Computed values

Within PBE0, the V(N)–O(N) pair in β-silicon nitride (space group #176) is found to have a (0/+2) transition level above the valence band of 2.38 eV and a (-1/0) acceptor level above the valence band of 4.54 eV.
Within r2SCAN+rVV10 with HSE06 band edges, WS2(0001)/NaF(100) is found to have a valence band offset (film relative to the substrate) of 3.10 eV and a conduction band offset (film relative to the substrate) of -4.23 eV.
Ti3NbN4 (space group #221) was studied in r2SCAN, where its square root of the per-axis mean-square displacement (MSD) of Ti at 0 K equals 0.042 Å, its square root of the per-axis mean-square displacement (MSD) of Nb at 0 K equals 0.034 Å and its square root of the per-axis mean-square displacement (MSD) of N at 0 K equals 0.050 Å.
Within r2SCAN, PtAuTeO6 (space group #15) is found to have an average volume per atom of 12.8 Å³/atom.
Pd4Pt5Ag2 (space group #12) was studied in r2SCAN, where its number of 4d electrons per palladium atom in filled states equals 9.3, its Pd 4d-band center vs. EF (occupied states) equals -2.40 eV, its number of 5d electrons per platinum atom in filled states equals 9.0, its Pt 5d-band center vs. EF (occupied states) equals -3.13 eV, its number of 4d electrons per silver atom in filled states equals 9.8 and its Ag 4d-band center vs. EF (occupied states) equals -4.18 eV.
Within r2SCAN+U+rVV10, GdCrI6 (space group C2) is found to have a site-projected magnetic moment of Gd of 7.01 μB and a site-projected magnetic moment of Cr of 3.21 μB.
Within r2SCAN, YPaGe2O8 (space group #119) is found to have a theoretical change in the smallest direct energy gap per unit volumetric strain of -4.69 eV and a bulk modulus of 175 GPa.
Na2ZnSn2S6 (space group Fdd2) was studied in r2SCAN, where its a equals 13.071 Å and its unit-cell parameter b equals 23.711 Å. In the lab, Na2ZnSn2S6 (Fdd2) shows a = 12.951, b = 23.58, c = 7.285 Å (293 K, diffraction, on the paper's own axes).
Within r2SCAN+rVV10 with HSE06 band edges, RuIn3(101)/Ge(110) is found to have a valence band offset (film relative to the substrate) of -0.293 eV and a conduction band offset (film relative to the substrate) of -0.405 eV.
Rb6BaI8 (space group #225) was studied in r2SCAN+rVV10, where its conduction-band density-of-states effective mass equals 0.35 m0, its NC (300 K) equals 5.2e+18 cm⁻³, its energy separation to the next conduction band equals 0.24 eV, its effective mass of a hole (m*h) equals 4.3 m0, its mh* (DOS) equals 6.8 m0 and its effective valence band density of states (300 K) equals 4.5e+20 cm⁻³.
HfAu3 (space group #59) was studied in r2SCAN, where its g(EF) equals 0.41 per eV per atom.
BaSr2Zn (space group P4mm) was studied in r2SCAN, where its average Ba Bader charge equals 0.82 e, its average Sr Bader charge equals 0.41 e and its average Zn Bader charge equals -1.63 e.
Within r2SCAN, BaAuO2 (space group #12) is found to have an average volume per atom of 23.3 Å³/atom.
CaCuMnTe3 (space group #11) (300 K) was studied in r2SCAN+rVV10, where its median group velocity vg of the heat carriers in the most thermally resistive direction equals 1.2 km/s and its median heat-carrier lifetime in the least thermally conductive direction equals 9.6 ps.
Sc2PTe (space group #160) was studied in r2SCAN, where its number of 5p electrons per tellurium atom in filled states equals 4.6 and its Te 5p-band center vs. EF (occupied states) equals -3.55 eV.
Within HSE06, TlSn2Br5 (space group #140) is found to have a theoretical minimum direct band gap of 3.20 eV.